First-principles data

r²SCAN+D3 gives A15 IrNb3 a compressional wave velocity vp of 5.82 km/s, a transverse elastic wave velocity of 3.14 km/s and a θ_Debye of 403 K. In experiments on it, the Debye temperature is 377 K (calorimetric, specific heat).

vdW-DF2 gives rock-salt LiCl (space group Fm-3m) a compressional wave velocity vp of 5.42 km/s, a transverse elastic wave velocity of 3.13 km/s and a θ_Debye of 394 K. In experiments on it, the longitudinal speed of sound is 5.17 km/s (rock salt, 300 K, Hill average of measured single-crystal constants, ultrasonic pulse), the transverse speed of sound is 3.052 km/s (rock salt, 295 K, Hill average of measured single-crystal constants, ultrasonic pulse) and the Debye temperature is 398 K (300 K, from elastic constants, elastic origin inferred).

DFT-r2SCAN predicts that α-O3Ti2 has a compressional wave velocity vp of 8.82 km/s, a transverse elastic wave velocity of 4.57 km/s and a θ_Debye of 699 K. As measured, it has a longitudinal speed of sound of 8.535 km/s (α-Al2O3 type, 296 K, Hill average of single-crystal constants, ultrasonic pulse), a transverse speed of sound of 4.543 km/s (α-Al2O3 type, 296 K, Hill average of single-crystal constants, ultrasonic pulse) and a Debye temperature of 691.7 K (α-Al2O3 type (trigonal), single crystal, 296 K, from elastic constants, from Hill average moduli, ultrasonic pulse).

DFT-PBE predicts that rock-salt EuS (space group Fm-3m) has a compressional wave velocity vp of 4.13 km/s, a transverse elastic wave velocity of 2.54 km/s and a θ_Debye of 280 K. Measurements on it find a Debye temperature of 262 K (cubic).

rev-vdW-DF2 gives C2SiTi3 MAX phase a compressional wave velocity vp of 9.16 km/s, a transverse elastic wave velocity of 5.62 km/s and a θ_Debye of 807 K. Experimentally, it has a longitudinal speed of sound of 9100 m/s (312 MAX phase), a transverse speed of sound of 5.613 km/s (polycrystal, ultrasonic pulse-echo) and a Debye temperature of 620 K (calorimetric, T^3 term of the heat capacity).

r²SCAN+rVV10 gives amorphous Al43B31Si18Ba8 oxynitride with 34% N (remark: a learned potential made the glass) a P-wave velocity VP of 6.95 km/s and a transverse acoustic velocity of 3.84 km/s.